First-principles data

GeBrF (Pna2_1, No. 33); r²SCAN+rVV10; density 4.13 g/cm³; energy above competing phases 23 meV/atom; cohesive energy 3.51 eV/atom
UAl2C2 (P-3m1, No. 164); r²SCAN; density 8.18 g/cm³; energy above competing phases 43 meV/atom; cohesive energy 5.86 eV/atom; states at Fermi level 0.21 per eV per atom
W2O3N2 (Pmmn, No. 59); r²SCAN; magnetic moment 0.00 μB/atom
LaCo3Ni2 (P6/mmm, No. 191), j: 1.1, double counting: fixed, kelvin: 600; PBEsol+DMFT at 600 K with J = 1.1 eV and a fixed double counting, paramagnetic; paramagnet's gap by DMFT 0.0 eV; mass enhancement by DMFT 2.7; electronic heat capacity coefficient γ by DMFT, per formula unit 121.6 mJ/(mol K²); paramagnet's largest lasting local moment along one axis by DMFT 1.1 μB; largest instantaneous local moment along one axis by DMFT 1.72 μB
PmTmMg2 (Fm-3m, No. 225); r²SCAN (remark: 4f levels left out); computed band gap 0.00 eV
MoCrSb4 (P2, No. 3), (010) biaxial strain, ε = -3%; GGA-PBE (remark: doubtful); density of states within about 0.4 eV of the Fermi level 0.631 states/eV per atom; energy relative to the unstrained cell 25.64 meV/atom
In4Se3S, two-dimensional crystal; MACE-MPA-0 (machine-learned potential); formation energy -0.53 eV/atom
YCdO2Cl (P2/m); r²SCAN+U; magnetic moment 0.00 μB/atom
VMnB8 (P2/m); r²SCAN; density 4.30 g/cm³; energy above competing phases 61 meV/atom; cohesive energy 6.03 eV/atom; states at Fermi level 0.14 per eV per atom
KAuTl2 (P6_3/mmc, No. 194), spin-paired calculation; r²SCAN; formation energy -0.16 eV/atom
Rb2ThF6 (P-62m); r²SCAN+rVV10; volume 16.9 Å³/atom [lab value: volume = 17.29 Å³/atom (diffraction)]
InAlBr4 (I41/a); r²SCAN+rVV10; formation energy -1.10 eV/atom
CaSnI4 (Pmm2, No. 25); r²SCAN; electron effective mass 0.28 m_e
KYMgTe3 (Cmcm, No. 63); r²SCAN; magnetic moment 0.00 μB/atom
HfTe4 (P4/nmm, No. 129); rev-vdW-DF2; formation energy -0.32 eV/atom
niobyl phosphate (C2/m, No. 12); r²SCAN; energy given off in reacting with ice 0.00 eV per molecule
ScNi2In (Fm-3m, No. 225); PBEsol with the coupling to phonons; Sommerfeld coefficient γ 7.44 mJ/(mol K²)
PbHg4F6 (P4/nmm, No. 129); r²SCAN; density 9.46 g/cm³; cohesive energy 2.56 eV/atom
inverse spinel Mn2FeO4 (Imma, No. 74); r²SCAN+U; largest atomic moment 3.95 μB; magnetisation 0.00 T; lead of parallel spins over the best other order -109 meV per magnetic atom [lab value: Mn2FeO4 (spinel): saturation moment per atom = 0.221 μB]
LiAgTe2 (Pnma, No. 62), spin-paired calculation; r²SCAN+rVV10; formation energy -0.44 eV/atom
Sm3SnN (Pm-3m); r²SCAN; formation energy -1.15 eV/atom
LiCdBi (F-43m, No. 216); PET-OMAD, Reuss's bound at 300 K (on a structure that the potential relaxed and DFT didn't); Reuss bulk modulus at 300 K by a learned potential 33 GPa
CeVB3 (P21/m); r²SCAN; volume 10.9 Å³/atom
zinc-blende cadmium(II) sulfide (F-43m, No. 216), (001) biaxial strain, ε = +4.5%; PET-OMAD-S (machine-learned potential); energy relative to the unstrained cell 13.48 meV/atom; mean in-plane stress, positive in tension 1.958 GPa
Sc2IrAg (Fm-3m, No. 225); GGA-PBE; density 8.86 g/cm³; energy above competing phases 1 meV/atom; cohesive energy 5.19 eV/atom; states at Fermi level 0.59 per eV per atom
lithium aluminum disulfide (Pna2_1, No. 33); r²SCANh; formation energy -1.51 eV/atom
LiBiS2 (P-3m1, No. 164); evGW0; computed band gap 2.18 eV
CdZrF6 (R-3); r²SCAN+rVV10; formation energy -3.45 eV/atom
Hg2MnTeO6 (R-3, No. 148); HSE06; computed band gap 0.94 eV
CsSnPO4 (P-3, No. 147); r²SCAN; magnetic moment 0.00 μB/atom
NpTeSe (Immm, No. 71); r²SCAN+rVV10; shear modulus 36 GPa; Young's modulus 89 GPa
Bi2Ge2O7 (P-1); HSE06; computed least direct gap 4.00 eV